compound & symmetry & system & method & remark & result & experimental value \\
\hline
La$_5$Ni$_6$In$_{11}$ & Cmmm, orthorhombic & - & DFT (r2SCAN) & - & La 5d contribution to N(E$_F$) in states per eV per La atom 0.39; La 4f contribution to N(E$_F$) in states per eV per La atom 0.046; Ni 3d contribution to N(E$_F$) in states per eV per Ni atom 0.37; In 5s contribution to N(E$_F$) in states per eV per In atom 0.032; In 5p contribution to N(E$_F$) in states per eV per In atom 0.19 & - \\
InCrSbF$_6$ & P1, triclinic & - & r²SCAN+U+rVV10 & - & modulus of rigidity 8.7 GPa; tensile modulus 23.2 GPa; Poisson's coefficient ν 0.33; mass per unit volume 4.66 g/cm³; bulk modulus under hydrostatic loading 20.8 GPa; universal anisotropy factor A$_U$ 3.4 & - \\
Sc$_2$WC$_2$ & C2/c, monoclinic & - & DFT (r2SCAN) & - & unscreened plasma energy of the conduction electrons 3.10 eV; minimum unscreened ħω_p over polarizations 2.81 eV; lowest bulk plasmon energy 16.81 eV; solar absorptance α$_s$ (opaque) 52 %; visible light transmission (VLT) through a 10 nm film 44 %; hyperbolic bandwidth 0.00 eV & - \\
huntite-type YCr$_3$(BO$_3$)$_4$ & - & - & hybrid DFT (HSE06) & - & ε$_{inf}$ 3.69; index of refraction (n) 1.92; Δn 0.087; reflectivity below the band gap 0.099; clamped-ion polarisability 21.9 Å³ per formula unit & - \\
Rb$_2$Zn$_3$SiP$_4$ & C222, orthorhombic & - & DFT (r2SCAN) & - & E$_f$ -0.5 eV per atom & - \\
CaCoPdSi$_2$ & I$\bar{4}$m2, tetragonal & - & DFT (r2SCAN) & metallic, and in good metals electrons carry most of the heat & Pugh's ratio B/G 1.64; longitudinal acoustic velocity 6.11 km/s; transverse elastic wave velocity v$_t$ 3.54 km/s; average speed of sound 3.93 km/s; Debye temp. 462 K; minimum phonon thermal conductivity 1.1 W m⁻¹ K⁻¹ & - \\
Rb$_2$TiSe$_2$S & P$\bar{1}$, triclinic & - & r²SCAN+rVV10 & - & modulus of rigidity 7.8 GPa; tensile modulus 20.4 GPa; Poisson's coefficient ν 0.31; mass per unit volume 3.41 g/cm³; bulk modulus under hydrostatic loading 17.7 GPa; universal anisotropy factor A$_U$ 2.5 & - \\
PdPbF$_6$ & R$\bar{3}$m, rhombohedral & - & DFT (r2SCAN) & without LO-TO splitting & highest phonon wavenumber at q = 0 (without LO–TO splitting) 581 cm^-1 & - \\
CaMnO$_2$ & P4/mmm, tetragonal & +−+− spin arrangement & WC & - & DOS near E$_F$ (about ±0.4 eV) 0.258 states/eV per atom; largest on-site spin moment 2.641 μB; energy relative to the ferromagnetically initialized state -45.74 meV per Mn atom & - \\
Na$_2$Mn$_3$O$_7$ & P$\bar{1}$, triclinic & - & r²SCAN+U & - & cell volume per atom 11 Å³ per atom & volume = 11.43 Å³/atom (diffraction) \\
SrPt$_2$In$_7$ & I4/mmm, tetragonal & - & DFT (r2SCAN) & - & reflectance dip wavelength 670 nm; dip reflectivity R$_{dip}$ 64 % & - \\
YbMnSi & Pnma, orthorhombic & - & DFT (r2SCAN) & metallic, and in good metals electrons carry most of the heat & Pugh's ratio B/G 1.31; longitudinal acoustic velocity 4.29 km/s; transverse elastic wave velocity v$_t$ 2.64 km/s; average speed of sound 2.91 km/s; Debye temp. 324 K; minimum phonon thermal conductivity 0.74 W m⁻¹ K⁻¹ & - \\
Th5GeSb4 & I4/m & - & r²SCAN+rVV10 & - & average net Bader charge per Th atom 1.72 e; average net Bader charge per Ge atom -1.95 e; average net Bader charge per Sb atom -1.66 e & - \\
BeGeAsP & I2$_1$2$_1$2$_1$, orthorhombic & - & HSE06+SOC & - & undoped Seebeck coefficient at 900 K 69 μV/K & - \\
ordered Hg$_{0.8}$Zn$_{0.2}$S & R3m, rhombohedral & - & r²SCAN+rVV10 & - & mass per unit volume 7.03 g/cm³; decomposition energy ΔE$_d$ (compound minus competing phases) 59 meV per atom; cohesive energy of the solid 2.31 eV per atom & - \\
Na2PtH4 & I4/mmm & holes & HSE06+SOC & - & S (600 K, doping 1e+18 cm⁻³) 777 μV/K; S (600 K, doping 1e+19 cm⁻³) 578 μV/K; S (600 K, doping 1e+20 cm⁻³) 380 μV/K; S (600 K, doping 1e+21 cm⁻³) 184 μV/K & - \\
PtCuGa$_2$ & P$\bar{1}$, triclinic & - & DFT (r2SCAN) & - & imaginary dielectric function ε$_2$ (interband only) at 3 eV 12; imaginary dielectric function ε$_2$ (interband only) at 5 eV 7.6 & - \\
CrIrF$_6$ & R$\bar{3}$, rhombohedral & for T = 300 K & r²SCAN+U & - & lattice contribution to the thermal conductivity parallel to a 15 W m⁻¹ K⁻¹; lattice thermal conductivity along the b axis 15 W m⁻¹ K⁻¹; κ$_L$ along c 21 W m⁻¹ K⁻¹ & - \\
Co$_{58}$W$_9$Ta$_5$B$_{28}$ metallic glass & - & - & DFT (r2SCAN) & a learned potential made the glass & dens. 10.4 g/cm³ & - \\
BaFe(PO$_4$)F$_2$ & P2$_1$/c, monoclinic & - & r²SCAN+U & - & site magnetic moment (max.) 4.05 μB; spontaneous magnetization 0.00 T; energetic preference for ferromagnetism over the lowest-lying alternative ordering -31 meV per magnetic atom & - \\
P63/mmc Zr(0001) on Fm-3m Li3Sb(100), fit 3 & - & - & r²SCAN+rVV10 with HSE06 band edges & this method failed a lab check: a barrier's change between two metals on one substrate & barrier height Φ$_{Bn}$ 0.0181 eV; barrier height Φ$_{Bp}$ 1.01 eV & - \\
PbO on GeH & - & - & r²SCAN+rVV10 & - & areal binding energy 7.23 meV/Å²; vertical distance between the layers 2.90 Å; interface dipole -0.0324 eV & - \\
Sr$_4$Mg$_2$Sb$_3$As & Cm, monoclinic & - & PET-OMat-S (machine-learned potential) & - & cell volume per atom 33 Å³ per atom & - \\
BaPd4O8 & R-3m & - & DFT (r2SCAN) & - & modulus of rigidity 33.0 GPa; tensile modulus 87.2 GPa; Poisson's coefficient ν 0.32; mass per unit volume 5.41 g/cm³; bulk modulus under hydrostatic loading 76.3 GPa; universal anisotropy factor A$_U$ 2.5 & - \\
TiAl$_3$C$_3$ & P6$_3$/mmc, hexagonal & - & DFT (r2SCAN) & - & imaginary dielectric function ε$_2$ (interband only) at 0.5 eV 0.13; imaginary dielectric function ε$_2$ (interband only) at 0.75 eV 0.62; imaginary dielectric function ε$_2$ (interband only) at 1 eV 1.3; imaginary dielectric function ε$_2$ (interband only) at 1.25 eV 2.3; imaginary dielectric function ε$_2$ (interband only) at 1.5 eV 3.4; imaginary dielectric function ε$_2$ (interband only) at 2 eV 6.1 & - \\
Cu$_3$NbTe$_3$S & R3m, rhombohedral & hole-type charge carriers & r²SCAN+SOC & The undoped crystal's own electrons and holes change the coefficient by 10 μV/K or more up to 10¹⁸ per cm³ at 900 K, and the second set's often at heavier doping and lower temperature too. Those values hang on the gap, and on giving electrons and holes the same relaxation time. r2SCAN usually makes a gap too narrow. HSE06 gives these bands a gap of 1.39 eV & S (900 K, doping 1e+18 cm⁻³) 506 μV/K; S (900 K, doping 1e+19 cm⁻³) 375 μV/K; S (900 K, doping 1e+20 cm⁻³) 207 μV/K; S (900 K, doping 1e+21 cm⁻³) 118 μV/K & - \\
LiC$_2$O$_2$ & C2/m, monoclinic & - & vdW-DF3-opt1 & - & lowest zone-centre optic mode frequency (negative when imaginary) 88.87 cm^-1 & - \\
Tl$_2$BaTe$_2$ & R$\bar{3}$m, rhombohedral & - & HSE06+D3 & - & magnetization M 0.0 μ_B/atom & - \\
Sr$_2$ZnPdO$_5$ & Cmc2$_1$, orthorhombic & Pd-site Nd & r²SCAN with HSE06 band edges & further charges may be stable; 4f levels left out & ε(0/−) − E$_v$ 0.30 eV; E$_c$ − ε(0/−) 1.62 eV & - \\
NaV2SbO8 & C2/m & - & DFT (r2SCAN) & - & closest V–O contact distance 1.60 Å; closest Sb–O contact distance 1.97 Å; closest Na–O contact distance 2.42 Å & - \\
BaMn$_3$Ti$_{18}$O$_{38}$ & P$\bar{1}$, triclinic & - & hybrid DFT (HSE06) & - & size of the largest magnetic moment inside any manganese atomic sphere 4.31 μB; size of the largest magnetic moment inside any titanium atomic sphere 0.63 μB & - \\
LaTeF & P4/nmm, tetragonal & - & r²SCAN shifted to the HSE06 gap & - & zero-frequency electronic refractive index 2.74; ε$_{inf}$ 7.48; index of refraction at 589 nm 3.14; optical birefringence (λ → ∞) 0.199; 589 nm birefringence 0.383; direct-transition absorption onset at α = 1 × 10⁴ cm⁻¹ 1.73 eV & - \\